First-principles data

| compound | symmetry | system | functional | remark | result | experiment |
|---|---|---|---|---|---|---|
| Cu<sub>4</sub>Pt<sub>4</sub>Pd | I4/mmm, no. 139 | - | DFT (r2SCAN) | - | electrons per atom (filled shells, Pd 4d) 9.3; band centre from the Fermi level (filled shells, Pd 4d) -2.97 eV; electrons per atom (filled shells, Pt 5d) 9.1; band centre from the Fermi level (filled shells, Pt 5d) -3.21 eV; electrons per atom (filled shells, Cu 3d) 9.8; band centre from the Fermi level (filled shells, Cu 3d) -2.46 eV | - |
| MoZrN(100) | P4/nmm, no. 129 | 4.8 Å slab | hybrid DFT (HSE06) | - | work function 3.4 eV | - |
| Am<sub>2</sub>CuKS<sub>4</sub> | Cmcm, no. 63 | - | DFT (r2SCAN) | - | site moments (Cu) -0.15 μB; site moments (Am) 5.93 μB | - |
| CuNa<sub>5</sub>N<sub>2</sub> | I4/mmm, no. 139 | at p = 6 GPa | hybrid DFT (HSE06) | doubtful | calculated band gap 0.3 eV | - |
| ZnCuNi<sub>14</sub> | Amm2, no. 38 | - | DFT (r2SCAN) | - | field gradient Vzz (Cu) 1.92 ×10²¹ V/m²; field gradient's asymmetry (Cu) 0.42; quadrupole coupling size (Cu) 10.2 MHz; highest NQR line (Cu) 5.25 MHz; field gradient Vzz (Zn) 1.10 ×10²¹ V/m²; field gradient's asymmetry (Zn) 0.32 | - |
| ZnHgTe<sub>2</sub> | I-42d, no. 122 | - | hybrid DFT (HSE06) | - | calculated band gap 1.1 eV | - |
| BaAgB9O15 | R3c | at 300 K | DFT (r2SCAN) | - | lattice thermal conductivity within one 100 nm grain (a) 0.95 W/(m K); lattice thermal conductivity within one 100 nm grain (b) 0.95 W/(m K) | - |
| a-La<sub>17.5</sub>Hf<sub>9.8</sub>Nb<sub>7.7</sub>O<sub>65</sub> | - | - | r2SCAN+rVV10 | a learned potential made the glass | harmonic heat capacity (500 K) 0.382 J/(g K); harmonic heat capacity (600 K) 0.393 J/(g K) | - |
| Y2FeIr4B4 | Fmmm | 57Fe Mössbauer spectrum | DFT (r2SCAN) | - | isomer shift against α-iron (Fe) 0.03 mm/s; quadrupole splitting (Fe) -0.63 mm/s; field gradient Vzz (Fe) -3.79 ×10²¹ V/m²; field gradient's asymmetry (Fe) 0.20 | - |
| Ti<sub>12</sub>Pb<sub>7</sub>SrO<sub>32</sub> | Cm, no. 8 | - | HSE06+D3 | - | volume 13 Å³/atom | - |
| GaZnTi<sub>2</sub> | P4/mmm, no. 123 | - | DFT-PBEsol | - | bulk modulus 126 GPa | - |
| In<sub>6</sub>GaAlN<sub>6</sub>As<sub>2</sub> | Cm, no. 8 | - | hybrid DFT (HSE06) | doubtful: it includes the strain energy of another functional's geometry | energy of mixing from AlIn3N3As and GaIn3N3As in the Pm structure -0.467 meV/atom | - |
| KTaO<sub>3</sub>(110)/CuGaSe<sub>2</sub>(101) interface, fit 2 | - | - | r2SCAN+rVV10 | - | work of separation 0.688 J/m²; shortest distance across 1.92 Å; interface dipole -0.909 eV | - |
| Mo2C on AlP(001) | - | - | DFT (r2SCAN) | - | interface energy 1.50 J/m² | - |
| GaSc<sub>3</sub>N | Pm-3m, no. 221 | - | DFT (r2SCAN) | - | mean Bader charge (Sc) 1.48 e; mean Bader charge (Ga) -2.36 e; mean Bader charge (N) -2.08 e | - |
| Al<sub>2</sub>Nb<sub>3</sub>C | P4<sub>1</sub>32, no. 213 | - | DFT (r2SCAN) | - | elastic constant (C11) 345 GPa; elastic constant (C12) 127 GPa; elastic constant (C44) 134 GPa | - |
| Fe<sub>4</sub>ScP<sub>2</sub> | P4<sub>2</sub>/mnm, no. 136 | - | DFT (r2SCAN) | - | density 6.00 g/cm³ | - |
| K$_{2}$ZnSi$_{2}$O$_{6}$ | C222$_{1}$ | - | DFT (r2SCAN) | - | largest shear thickness coupling k2 1.8 %; largest clamped film e31f 0.24 C/m²; largest harvesting figure 0.89 GPa | - |
| MgNdPO | R-3m, no. 166 | - | DFT-PBEsol | - | volume 18 Å³/atom | - |
| In<sub>2</sub>Sr<sub>2</sub>O<sub>5</sub> | C2/m, no. 12 | Sr<sub>In</sub> defect | r2SCAN with HSE06 band edges | further charges may be stable | zero phonon line (electron capture at charge 0) 1.74 eV; relaxation energy (electron capture at charge 0) 1.09 eV; mean phonon energy (electron capture at charge 0) 50 meV; lower bound on the Huang Rhys factor (electron capture at charge 0) 21.9; classical barrier to nonradiative capture (electron capture at charge 0) 0.10 eV; emission peak if radiative (electron capture at charge 0) 0.65 eV | - |
| GaZn<sub>2</sub>Ni<sub>6</sub>Hf<sub>3</sub> | Immm, no. 71 | - | OFR2 | - | density of states within about 0.4 eV of the Fermi level 0.664 states/eV per atom | - |
| trimagnesium dinitride | P6<sub>3</sub>/mmc, no. 194 | - | revPBE0 | - | calculated band gap 3.2 eV | Mg3N2 (Ia-3): band gap 2.8 eV |
| Ba2CdAmO6 | Fm-3m | - | r2SCAN shifted to the HSE06 gap | - | refractive index at long wavelengths 2.19; electronic permittivity 4.79; refractive index at 589 nm 2.29; onset of direct absorption at 1 per μm 2.94 eV; calculated onset above band gap 0.57 eV; onset of direct absorption at 10 per μm 3.21 eV | - |
| 2H-LiNbS2 | P63/mmc | holes | r2SCAN + SOC | The undoped crystal's own electrons and holes change the coefficient by 10 μV/K or more up to 10¹⁸ per cm³ at 900 K, and the second set's often at heavier doping and lower temperature too. Those values hang on the gap, and on giving electrons and holes the same relaxation time. r2SCAN usually makes a gap too narrow. HSE06 gives these bands a gap of 1.14 eV | Seebeck coefficient at 300 K (doping 1e+18 per cm³) 417 μV/K; Seebeck coefficient at 300 K (doping 1e+19 per cm³) 224 μV/K; Seebeck coefficient at 300 K (doping 1e+20 per cm³) 76 μV/K | - |